First-principles data

Calculations on Tl3OsF8 (space group P63mc) with r2SCAN meta-GGA yield a computed E_g of 0.9 eV.
With HSE06 with spin-orbit coupling, we obtain for trigonal Ge3Se2S (space group P3m1) a computed E_g of 0.6 eV.
Calculations on ScAl2N3 (space group P3m1) (at 4 GPa) with HSE12 yield a computed E_g of 4.5 eV.
With rev-vdW-DF2, we obtain for trigonal HfSi2S6 (space group P-31m) a computed E_g of 0.9 eV.
With revM11, we obtain for triclinic SnTeS4 (space group P-1) (biaxially strained by +1% in the (100) plane, cell otherwise fixed) a computed E_g of 6.1 eV.
With DFT-LDA, we obtain for monoclinic NbAl (space group Cm) a computed E_g of 0.0 eV.
Calculations on β-tin with OFR2 yield a computed E_g of 0.0 eV. Experimentally, it has a band gap of 0 eV (a metal, no gap).
Calculations on monoclinic Li3AgNp2S6 (space group C2/m) with HSE06 hybrid DFT yield a computed E_g of 1.4 eV.
Calculations on tetragonal CdBe2S3 (space group I-4m2) with SCAN yield a computed E_g of 3.2 eV.
With HSE06 hybrid DFT, we obtain for tetragonal ordered Ga0.5Al0.5N (space group P4/mmm) (biaxially strained by +2% in the (100) plane, cell otherwise fixed) a computed E_g of 2.2 eV.
Calculations on defect chalcopyrite CdAl2Te4 (space group I-4) with HSE06 hybrid DFT yield a computed E_g of 2.6 eV.
Calculations on tetragonal ordered Ga0.25Al0.75N (space group I-42m) with HSE06 hybrid DFT yield a computed E_g of 4.6 eV. When Ga0.25Al0.75N (alloy, P63mc) is measured, the band gap is 5.2 eV (film, doped, 295 K, photoluminescence).